DFT results

Cr3Si-type Mo3Si by BEEF-vdW => volume 14.8 Å³ per atom [measured: volume 14.61 Å³/atom (diffraction)]
LaPdAgAl2 (P4/nmm, No. 129) by r²SCAN => 5d-projected local density of states at the Fermi level per eV per lanthanum atom 1.13, 4f-projected local density of states at the Fermi level per eV per lanthanum atom 0.085, 4d-projected local density of states at the Fermi level per eV per palladium atom 0.28, 4d-projected local density of states at the Fermi level per eV per silver atom 0.075, 3p-projected local density of states at the Fermi level per eV per aluminum atom 0.64
SrY2Se3 (Immm, No. 71) by r2SCAN+rVV10 => formation energy -2.12 eV per atom
Nb2AlGa (P2/c, No. 13) by r²SCAN => a 5.180 Å, lattice constant b 5.177 Å, cell parameter along the c axis 10.28 Å, calculated density 7.031 g/cc, average nearest-neighbor distance 2.537 Å, conventional-cell β 104.6 degrees
RaSr3Co4O12 (P1, No. 1) by r2SCAN+U => size of the spin moment per cobalt atom with spin-orbit interaction included 0.92 μB
Cs2ZrBr4F2 (C2/m, No. 12) by r2SCAN+rVV10 => ⟨V_Bader⟩(Cs) 37.2 Å3, ⟨V_Bader⟩(Zr) 11.6 Å3, ⟨V_Bader⟩(Br) 38.2 Å3, ⟨V_Bader⟩(F) 18.4 Å3
FeCoRh4Ga2 (P4/mmm) by r²SCAN => electric field gradient V_zz at Fe 0.27 ×10²¹ V/m², EFG asymmetry parameter η at the Fe site 0.00, electric field gradient V_zz at Rh 1.09 ×10²¹ V/m², EFG asymmetry parameter η at the Rh site 0.72
BaPtCuBi2 (P21/m) by r2SCAN+rVV10 => mean ε2 over 800–2500 nm (interband only, no Drude term) 27
Ca4Ga3Si (Pmm2, No. 25) by r²SCAN => ⟨V_Bader⟩(Ca) 15.9 Å3, ⟨V_Bader⟩(Ga) 35.0 Å3, ⟨V_Bader⟩(Si) 36.6 Å3
Zr2CoPdZn (P2_1/m, No. 11) by r²SCAN => shear modulus μ 34.6 GPa, Young modulus 95.1 GPa, Poisson's ratio σ 0.38, calculated density 8.10 g/cc, bulk modulus 127 GPa
PS2 (C2) by r2SCAN+rVV10 => avg. Bader charge (P) 0.86 e, avg. Bader charge (S) -0.43 e
CuCN2 (Cmcm, No. 63) by r²SCAN => electric field gradient V_zz at Cu -8.76 ×10²¹ V/m², EFG asymmetry parameter η at the Cu site 0.12, magnitude of C_Q(Cu) 46.6 MHz, highest ν_NQR(Cu) 23.3 MHz, electric field gradient V_zz at C -3.76 ×10²¹ V/m², EFG asymmetry parameter η at the C site 0.25
LaMgInBi3 (P21/m) by r2SCAN+rVV10 => imaginary part of the dielectric constant due to interband transitions at 3 eV 19, imaginary part of the dielectric constant due to interband transitions at 5 eV 6.9
Na4FeO4 (P-1, No. 2) by r2SCAN shifted to the HSE06 gap => long-wavelength index of refraction 1.81, electronic contribution to the dielectric constant 3.27, index of refraction n for 589 nm light 1.93, double refraction at long wavelengths 0.211, birefringence at 589 nm 0.330, direct optical absorption onset E_onset at 1 μm⁻¹ 2.49 eV
V2PTe2 (R-3m, No. 166) by r²SCAN => θ_CW -156 K
(1 1 0) MgZnSnO4 surface (P4_122, No. 91) by r²SCAN => surface energy per unit area 1.36 J/m²
Ag3Zn12Ga (P4/mmm, No. 123) by r²SCAN => ρλ along the worst axis 10.7 ×10⁻¹⁶ Ω m²
MgLa2Co2 (P4/mbm, No. 127), Rh on the Co site (Rh_Co), on 1 of 12 sublattice sites by GGA-PBEsol (remark: doubtful) => DOS near E_F (about ±0.4 eV) 1.151 states/eV per atom, near-E_F spin polarization -3.63 %, net spin magnetisation per cell 0.639 μB, highest spin moment of any atom 0.571 μB
M'-type DyTaO4, for T = 300 K by r²SCAN => a-axis lattice thermal conductivity of a single 100 nm grain 5.2 W/(m·K), lattice thermal conductivity along the b axis within a single 100 nm grain 3.7 W/(m·K), lattice thermal conductivity κ_L of an individual 100 nm crystallite along the c axis 5.4 W/(m·K)
CaAg2SiTe4 (I-42m, No. 121), conduction electrons by r2SCAN with spin–orbit coupling => thermoelectric power at 300 K and a carrier density of 1e+18 cm⁻³ -509 μV K⁻¹, thermoelectric power at 300 K and a carrier density of 1e+19 cm⁻³ -314 μV K⁻¹, thermoelectric power at 300 K and a carrier density of 1e+20 cm⁻³ -137 μV K⁻¹, thermoelectric power at 300 K and a carrier density of 1e+21 cm⁻³ -55 μV K⁻¹
Ca2Ni4PtGe3 (P-4m2, No. 115) by r²SCAN => unscreened Drude plasma frequency ħω_p 4.66 eV, lowest principal unscreened plasma frequency 3.27 eV, lowest-energy plasmon 14.35 eV, −Re(ε)/Im(ε) at a wavelength of 633 nm 0.55, total solar absorptance of an opaque surface 37 %, VLT (10 nm film) 34 %
Cu3Ta7O19 (P63/m) by r2SCAN with spin–orbit coupling (remark: The undoped crystal's own electrons and holes change the coefficient by 10 μV/K or more up to 10¹⁸ per cm³ at 900 K, and the second set's often at heavier doping and lower temperature too. Those values hang on the gap, and on giving electrons and holes the same relaxation time. r2SCAN usually makes a gap too narrow. In the DFT code and without spin-orbit coupling, HSE06 gives these bands a gap of 2.45 eV) => intrinsic σ/τ along the a axis at 900 K 0.0024 ×10¹⁸ per Ω m s
Al0.75Ga0.25P/AlP on Al0.625Ga0.375P(110) by HSE06 with spin–orbit coupling => barrier height for electrons going from Al0.75Ga0.25P to AlP -0.148 eV, barrier height for holes going from Al0.75Ga0.25P to AlP 0.145 eV, calculated E_g(Al0.75Ga0.25P) 2.234 eV, calculated E_g(AlP) 2.232 eV
WMoS4 (Cmm2, No. 35) by r2SCAN+D3(BJ) => volume 18.2 Å³ per atom
Ba2CeCu2Te5 (C2/m, No. 12) by r2SCAN+rVV10 => net spin moment 0.00 μB per atom
Pa2PuS6 (C2/m) by r2SCAN+rVV10 => ⟨V_Bader⟩(Pa) 19.8 Å3, ⟨V_Bader⟩(Pu) 20.9 Å3, ⟨V_Bader⟩(S) 31.6 Å3
aluminum nitride (11-20) with a FeNi3(110) overlayer by r2SCAN+rVV10 (remark: this method failed a lab check: work of separation) => W_sep 2.42 J/m²
CaPdCuAs2 (I-4m2) by r²SCAN => electronic density of states at the Fermi level N(E_F) 0.24 per eV per atom
27R-SiC (R3m), +3% uniaxial strain along [1-100], other dimensions held by non-SCC DFTB (tight binding) (remark: without LO-TO splitting) => top zone-centre optical mode 780 cm-1 [measured: unstrained SiC (3-layer polytype, F-43m): highest zone-centre phonon 795 cm⁻¹ (Raman)]
PbTe (P6_3/mmc, No. 194) by r2SCAN with spin–orbit coupling (remark: The undoped crystal's own electrons and holes change the coefficient by 10 μV/K or more up to 10²⁰ per cm³ at 300 K, up to 10²¹ at 600 K and up to 10²¹ at 900 K, and the second set's often at heavier doping and lower temperature too. Those values hang on the overlap, and on giving electrons and holes the same relaxation time. r2SCAN can close a real gap. HSE06 gives these bands no gap) => thermoelectric power of the undoped crystal at 600 K 7 μV K⁻¹, thermoelectric power of the undoped crystal at 900 K 2 μV K⁻¹
In2Ga3As4Sb (R3m, No. 160), +2% biaxial strain parallel to (0001), zero out-of-plane strain by GFN1-xTB (tight binding) => strain energy 7.311 meV per atom, ⟨σ_∥⟩ (tension positive) 2.144 GPa
NbMnBe2 (R-3m, No. 166), double counting: fixed, bands: r2scan, kelvin: 600 by r2SCAN+DMFT at 600 K with a fixed double counting, paramagnetic => DMFT gap in the paramagnetic phase 0.0 eV, largest instantaneous local magnetic moment along one axis from DMFT 2.32 μB